DFT results

rock-salt CaS [Fm-3m], at 1 GPa by PBEsol (remark: without LO-TO splitting) -> highest optical phonon frequency at Γ 239 cm-1 [experiment: CaS (Fm-3m) at ambient pressure: highest zone-centre phonon = 229 cm⁻¹ (single crystal, infrared reflection)]
aurostibite (gold diantimonide), at 8 GPa by PBEsol (remark: without LO-TO splitting) -> highest optical phonon frequency at Γ 190 cm-1
CaPb3 [Pm-3m], on the lattice of LaPb3 by PBE+D3(BJ) (remark: without LO-TO splitting) -> highest optical phonon frequency at Γ 151 cm-1
Na$_3$PSe$_2$S$_2$ [Fmm2] by r2SCAN+rVV10 (remark: without LO-TO splitting) -> highest optical phonon frequency at Γ 545 cm-1
YGaN2 [P-4m2] by PBE (remark: without LO-TO splitting) -> highest optical phonon frequency at Γ 584 cm-1
InBNP [P3m1] by PBEsol (remark: without LO-TO splitting) -> highest optical phonon frequency at Γ 925 cm-1
cubic strontium fluoride by LDA (remark: without LO-TO splitting) -> highest optical phonon frequency at Γ 303 cm-1 [experiment: highest zone-centre phonon = 383 cm⁻¹ (fluorite, 300 K)]
phosphorus triiodide [P6$_3$] by r2SCAN+rVV10 (remark: without LO-TO splitting) -> highest optical phonon frequency at Γ 302 cm-1
NaCl-type strontium telluride by PBEsol (remark: without LO-TO splitting) -> highest optical phonon frequency at Γ 120 cm-1
w-aluminum nitride by MEAM (force field) (remark: without LO-TO splitting) -> highest optical phonon frequency at Γ 803 cm-1 [experiment: AlN (F-43m): highest zone-centre phonon = 646 cm⁻¹ (film, infrared spectroscopic ellipsometry)]
K4ZnAs2 [R-3m], +1% biaxial strain in the (0001) plane by PBEsol (remark: without LO-TO splitting) -> highest optical phonon frequency at Γ 324 cm-1
MoSi$_3$C$_4$ [P3m1] by PBEsol (remark: without LO-TO splitting) -> highest optical phonon frequency at Γ 830 cm-1
B1 lithium chloride, -3% biaxial strain in the (110) plane by PBEsol (remark: without LO-TO splitting) -> highest optical phonon frequency at Γ 278 cm-1 [experiment: LiCl (Fm-3m): highest zone-centre phonon = 201 cm⁻¹ (film, far-infrared transmission)]
Pd$_2$Be [I4/mmm] by PBEsol (remark: without LO-TO splitting) -> highest optical phonon frequency at Γ 444 cm-1
ScGaN2 [R-3m] by PBEsol (remark: without LO-TO splitting) -> highest optical phonon frequency at Γ 639 cm-1
AlY$_2$ScN$_4$ [P-42m] by PBEsol (remark: without LO-TO splitting) -> highest optical phonon frequency at Γ 601 cm-1
RhIrAgCu [P3m1] by r²SCAN (remark: without LO-TO splitting) -> highest optical phonon frequency at Γ 236 cm-1
barium tetrafluoroberyllate [Pnma] by r²SCAN (remark: without LO-TO splitting) -> highest optical phonon frequency at Γ 941 cm-1
calcium hexafluorosilicate [Fm-3m] by vdW-DF-C09 (remark: without LO-TO splitting) -> highest optical phonon frequency at Γ 737 cm-1
AgLi$_2$Sb [F-43m] by r²SCAN (remark: without LO-TO splitting) -> highest optical phonon frequency at Γ 304 cm-1
Zn$_5$La [P6/mmm] by PET-OMAD-S (machine-learned potential) (remark: without LO-TO splitting) -> highest optical phonon frequency at Γ 221 cm-1
SnAs$_2$Se$_4$ [R-3m] by r2SCAN+rVV10 (remark: without LO-TO splitting) -> highest optical phonon frequency at Γ 229 cm-1
TiRuCN [P3m1] by PBEsol (remark: without LO-TO splitting) -> highest optical phonon frequency at Γ 737 cm-1
ScCa$_2$SbO$_6$ [R3] by r²SCAN (remark: without LO-TO splitting) -> highest optical phonon frequency at Γ 766 cm-1